We ran PET-OMAD-S (machine-learned potential) on Co2ZrSi2 (space group I4/mmm) (at 10 GPa) and found that its lowest Γ-point phonon frequency excluding acoustic modes (imaginary reported as negative) is 190.7 cm-1, its mean linear expansion coefficient α at 300 K is 6.593 ppm/°C, its Grüneisen γ(300 K) is 1.645, its constant-pressure heat capacity (Cp) at 300 K is 104.35 J/(mol K) and its 298.15 K entropy is 105.15 J/(mol K). We ran DFT (PBEsol) on fluorite CdF2 (space group Fm-3m) (at 2.5 gigapascals) and found that its lowest Γ-point phonon frequency excluding acoustic modes (imaginary reported as negative) is 237.8 cm-1, its mean linear expansion coefficient α at 300 K is 15.40 ppm/°C, its Grüneisen γ(300 K) is 1.960, its constant-pressure heat capacity (Cp) at 300 K is 68.43 J/(mol K) and its 298.15 K entropy is 80.43 J/(mol K). In experiments on CdF2 (Fm-3m) at ambient pressure, the linear thermal expansion coefficient is 21.3 10⁻⁶/K (295 K, X-ray diffraction), the heat capacity is 66.9 J/(mol K) (298.15 K) and the standard entropy is 19 cal/(mol K) (298 K). In experiments on CdF2 (fluorite, Fm-3m) at ambient pressure, the Grüneisen parameter is 2.447 (295 K). We ran DFT (PBEsol) on GaAl2N2As (space group I-4m2) and found that its lowest Γ-point phonon frequency excluding acoustic modes (imaginary reported as negative) is 117.0 cm-1, its mean linear expansion coefficient α at 300 K is 3.188 ppm/°C, its Grüneisen γ(300 K) is 0.550, its constant-pressure heat capacity (Cp) at 300 K is 117.54 J/(mol K) and its 298.15 K entropy is 122.34 J/(mol K). We ran PBEsol with the coupling to phonons on LaNiSi (space group I4_1md) and found that its linear specific heat coefficient is 9.02 mJ/(mol K²). Measurements on it find a Sommerfeld coefficient of 8.88 mJ/(mol K²) (from the normal-state heat capacity, on a polycrystal). We ran PET-MAD, harmonic (on a structure that the potential relaxed and DFT didn't) on RbBa3As2H (space group Imm2) (element: Ba) and found that its upper-to-lower edge frequency ratio of the lowest phonon band gap (machine-learning potential, 1 if no gap) is 3.2, its zero-point energy from a machine-learned potential is 35.1 meV per atom, its vibrational entropy at 298 K by a learned potential is 307.3 J/(mol K), its harmonic vibrational heat capacity at T = 298 K using a machine-learning force field (MLFF) is 155.4 J/(mol K), its MLIP-predicted mean barium phonon frequency is 70 cm-1 and its MLIP-predicted per-axis RMS thermal displacement of Ba atoms at 298 K is 0.148 Å. We ran a learned potential, harmonic, on a structure that the potential relaxed and DFT didn't on Rb2NaP (space group P6_3/mmc) and found that its upper-to-lower edge frequency ratio of the lowest phonon band gap (machine-learning potential, 1 if no gap) is 1.13, its zero-point energy from a machine-learned potential is 20.1 meV per atom and its vibrational entropy at 298 K by a learned potential is 178.8 J/(mol K). We ran DFT (PBEsol) on TaW2 (space group Fmmm) and found that its lowest Γ-point phonon frequency excluding acoustic modes (imaginary reported as negative) is 119.8 cm-1, its mean linear expansion coefficient α at 300 K is 4.741 ppm/°C, its Grüneisen γ(300 K) is 1.643, its constant-pressure heat capacity (Cp) at 300 K is 72.66 J/(mol K) and its 298.15 K entropy is 100.29 J/(mol K). We ran PET-OMAD-S (machine-learned potential) on AlB2-type ScB2 (space group P6/mmm) and found that its lowest Γ-point phonon frequency excluding acoustic modes (imaginary reported as negative) is 414.2 cm-1, its mean linear expansion coefficient α at 300 K is 5.625 ppm/°C, its in-plane (⊥ c) coefficient of linear thermal expansion at 300 K is 1.701 ppm/°C, its αc at 300 K is 13.47 ppm/°C, its Grüneisen γ(300 K) is 1.070 and its constant-pressure heat capacity (Cp) at 300 K is 49.47 J/(mol K). When it is measured, the linear thermal expansion coefficient is 7.1 10⁻⁶/K (293 to 873 K, average over directions) and the linear thermal expansion coefficient is 7.6 10⁻⁶/K (AlB2 type, along c, 293 to 873 K, X-ray diffraction). When cubic Li3Bi is calculated with DFT (PBEsol), the lowest Γ-point phonon frequency excluding acoustic modes (imaginary reported as negative) is 168.9 cm-1, the mean linear expansion coefficient α at 300 K is 32.83 ppm/°C, the Grüneisen γ(300 K) is 1.470, the constant-pressure heat capacity (Cp) at 300 K is 92.96 J/(mol K) and the 298.15 K entropy is 119.84 J/(mol K). When YCu (space group Pm-3m) is calculated with PET-OMAD-S (machine-learned potential), the mean linear expansion coefficient α at 300 K is 14.16 ppm/°C, the Grüneisen γ(300 K) is 1.528, the constant-pressure heat capacity (Cp) at 300 K is 49.58 J/(mol K) and the 298.15 K entropy is 85.12 J/(mol K). We ran DFT (PBEsol) on zircon-type ScPO4 and found that its lowest Γ-point phonon frequency excluding acoustic modes (imaginary reported as negative) is 119.1 cm-1, its mean linear expansion coefficient α at 300 K is 5.386 ppm/°C, its in-plane (⊥ c) coefficient of linear thermal expansion at 300 K is 5.412 ppm/°C, its αc at 300 K is 5.335 ppm/°C, its Grüneisen γ(300 K) is 1.000 and its constant-pressure heat capacity (Cp) at 300 K is 98.58 J/(mol K). In experiments on ScPO4 (I41/amd), the linear thermal expansion coefficient is 5.5 10⁻⁶/K (zircon, 293 to 1473 K, average over axes, high-temperature XRD), the linear thermal expansion coefficient is 8.4 10⁻⁶/K (zircon, along c, 293 to 1473 K, high-temperature XRD) and the heat capacity is 93.05 J/(mol K) (298 K). We ran PBEsol, harmonic on PtGeS (space group R3) and found that its top-to-bottom frequency ratio of the lowest-lying gap in the PBEsol phonon spectrum (1 when there is no gap) is 1.07, its PBEsol zero-point energy is 41.2 meV per atom and its vibrational contribution to the entropy at T = 298 K from DFT-PBEsol is 81.9 J/(mol K).